| compound | symmetry | case | theory | remark | cell volume per atom [Å^3/atom] | experiment |
|---|---|---|---|---|---|---|
| Sc6InAl5 | Immm | - | r2SCAN | - | 20 | - |
| Fe5MnPt6 | Immm | - | SevenNet-l3i5 (machine-learned potential) | not the ground state | 14 | - |
| K3AuC4N4 | R3c | - | r2SCAN | - | 20 | - |
| beta-Sb2O3 | - | - | r2SCAN+U+rVV10 | - | 16 | volume 16.50 Å³/atom (diffraction) |
| NdSeF | P4/nmm | - | PBEsol | - | 19 | - |
| ordered BeSe0.25Te0.75 | P-4m2 | pressurized to 6 GPa | GFN1-xTB (tight binding) | - | 19 | - |
| W2IrRh | I4/mmm | - | PBEsol | - | 15 | - |
| Fe9ZnGe2 | P-3m1 | - | r2SCAN | - | 12 | - |